Calculated properties

Al2Ir (space group P4/mmm, no. 123) by DFT (PBE) => DOS near E_F (about ±0.4 eV) 0.321 states/eV per atom
YBi2O4F (space group P4/mmm) by PET-OMat-S (machine-learned potential) => lowest optical phonon frequency at Γ (imaginary shown as negative) -93.17 cm-1
spinel CdCr2Se4 by r2SCAN meta-GGA => largest local moment 2.96 Bohr magnetons, magnetization 0.44 T, energy gain of the FM state over the most stable alternative spin configuration 17 meV per magnetic atom [experimental value: saturation magnetisation = 0.448 T (spinel, 4.2 K)]
wurtzite ZnSe by DFT (PBE) => E_form -0.70 eV atom⁻¹ [experimental value: ZnSe (F-43m): formation enthalpy = -163 kJ/mol, or -0.8447 eV/atom (298 K)]
Sc3CSb (space group Pm-3m, no. 221) by r2SCAN meta-GGA => E_form -0.90 eV atom⁻¹
Na2Ni3RuO8 (space group C2/m, no. 12) by r²SCAN+U (remark: the magnetic order is undecided) => largest local moment 1.41 Bohr magnetons, magnetization 0.38 T, magnitude of the spin polarisation of the Fermi-level density of states 66 %, energy gain of the FM state over the most stable alternative spin configuration 1 meV per magnetic atom
CrPCl (space group P3m1, no. 156), sheet, 2 layers thick by DFT-LDA => cleavage energy 0.46 J m-2
LiGaCr4O8 (space group F-43m, no. 216), element: Li by r²SCAN+U => energy above the convex hull with all lithium removed 72 meV/atom
LuCuHgSe3 (space group R3m) by DFT (PBE) => calculated density 7.29 g/cm3, formation energy ΔE_cp relative to the most competing phases 81 meV/atom, E_coh 3.39 eV atom⁻¹, density of states at the Fermi level 0.05 per eV per atom
AuAg2In (space group P-3m1) by PET-MAD-S 1.6 (machine-learned potential) (remark: without LO-TO splitting) => maximum zone-center phonon frequency (no LO-TO splitting) 165 cm-1
ZrSBr (space group Pmmn, no. 59) by DFT (PBE) => E_form -1.57 eV atom⁻¹
Al (space group Fm-3m), +1% biaxial strain in the (110) plane, other dimensions held by MEAM (force field) => elastic strain energy 1.795 meV/atom, average in-plane normal stress (+ tensile, − compressive) 1.694 GPa
Ga21In15N36:Ca (thickness 250 nm, background doping 3e16 cm⁻³) by VASP (HSE06 on PBE+U geometries) => defect level position above E_v 0.4753 eV, open-circuit potential 1.49 V, decimal logarithm of the dark-current density J_d -25.6 A/cm²
Cs4CdAs2 (space group R-3m, no. 166) by r2SCAN meta-GGA => E_form -0.56 eV atom⁻¹
Ba2HgAs2 (space group Ibam, no. 72) by r²SCAN+rVV10 => atomic volume 32.6 A^3/atom
Sr3H2(BH4)2F2 (space group P-1) by PBEsol ΔSCF, scaled to measurement => energy of the first 4f→5d absorption band of Ce³⁺ 1.84 eV, photon energy of Ce(III) 5d-4f luminescence 1.37 eV